First-principles data

We ran r2SCAN with HSE06's shift on Ti<sub>13.6</sub>Nb<sub>7.9</sub>Pb<sub>7.9</sub>La<sub>6.4</sub>O<sub>64.3</sub> glass (remark: a learned potential made the glass) and found that its computed E<sub>Tauc</sub> is 3.811 eV and its refractive index at 633 nm is 2.248.
We ran r²SCAN on Er<sub>2</sub>Co<sub>12</sub>P<sub>7</sub> (P-6) and found that its mean net atomic charge of Er from Bader analysis is 1.64 e, its mean net atomic charge of Co from Bader analysis is 0.12 e and its mean net atomic charge of P from Bader analysis is -0.67 e.
When Cr<sub>2</sub>TiO<sub>5</sub> (Cmcm) is calculated with r2SCAN+U, the K<sub>0</sub> is 191 GPa.
When RbKRuBr<sub>6</sub> (C2) is calculated with HSE06, the computed bandgap energy is 1.83 eV.
We ran r²SCAN on crystalline Zr<sub>3</sub>WN<sub>4</sub>/a-Al<sub>2</sub>O<sub>3</sub>, interfacial oxygen 4.5 nm⁻² (remark: a learned potential made the glass) and found that its workfunction of the detached gate metal is 5.151 eV.
We ran the RPA on the bulk modulus (on r2SCAN's orbitals) on PtN2 (Pa-3) and found that its RPA bulk modulus is 327 GPa. Experimentally, it has a bulk modulus of 372 GPa (X-ray equation of state).
We ran r²SCAN on Ac<sub>2</sub>Au<sub>3</sub>Al<sub>4</sub>Sn (P-4m2) and found that its electron occupation of the 6d subshell per actinium atom is 2.4, its DOS-weighted average of E − E<sub>F</sub> over occupied Ac 6d states is -2.67 eV, its electron occupation of the 5f subshell per actinium atom is 0.4, its DOS-weighted average of E − E<sub>F</sub> over occupied Ac 5f states is -3.23 eV, its electron occupation of the 5d subshell per gold atom is 9.5 and its DOS-weighted average of E − E<sub>F</sub> over occupied Au 5d states is -5.38 eV.
When ZrV<sub>2</sub>B<sub>6</sub> (P6/mmm) is calculated with r²SCAN, the electric field gradient V<sub>zz</sub> at Zr is 1.94 ×10²¹ V/m², the η<sub>Q</sub>(Zr) is 0.04, the unsigned quadrupole coupling constant (QCC) of Zr is 8.26 MHz, the highest nuclear quadrupole resonance frequency of zirconium is 2.48 MHz, the electric field gradient V<sub>zz</sub> at V is 1.57 ×10²¹ V/m² and the η<sub>Q</sub>(V) is 0.31.